Compound  Symmetry  System  Method  Bulk modulus [GPa]  measured
CoSbS  P2₁3  -  PBE  116  -
cubic perovskite CsCaBr₃  Pm3̄m  -  PBEsol  22  -
hcp Cd  -  -  PBEsol  59  bulk modulus = 47.1 GPa
VWC₂  R3̄m  -  r²SCAN  346  -
chalcopyrite CuInS₂  -  -  PBEsol  76  bulk modulus = 75 GPa
zinc-blende ZnS  -  [001], [110] shear strain component = +6.75%  PBEsol  79  unstrained ZnS (cubic, F-43m): bulk modulus = 77.1 GPa
ordered HfSi₀.₅Ge₀.₅S  P4̄m2  -  PET-OMAD-S (machine-learned potential)  134  -
VMn  Cmmm  -  r²SCAN  99  -
Ag₂CdSe₂  P2₁  -  r2SCAN+rVV10  54  -
rutile WO2  P42/mnm  -  PBEsol  314  -
TlPbF₃  R3c  -  r2SCAN+rVV10  37  -
ordered K₀.₂₅Li₀.₇₅I  Pm3̄m  -  PBEsol  18  -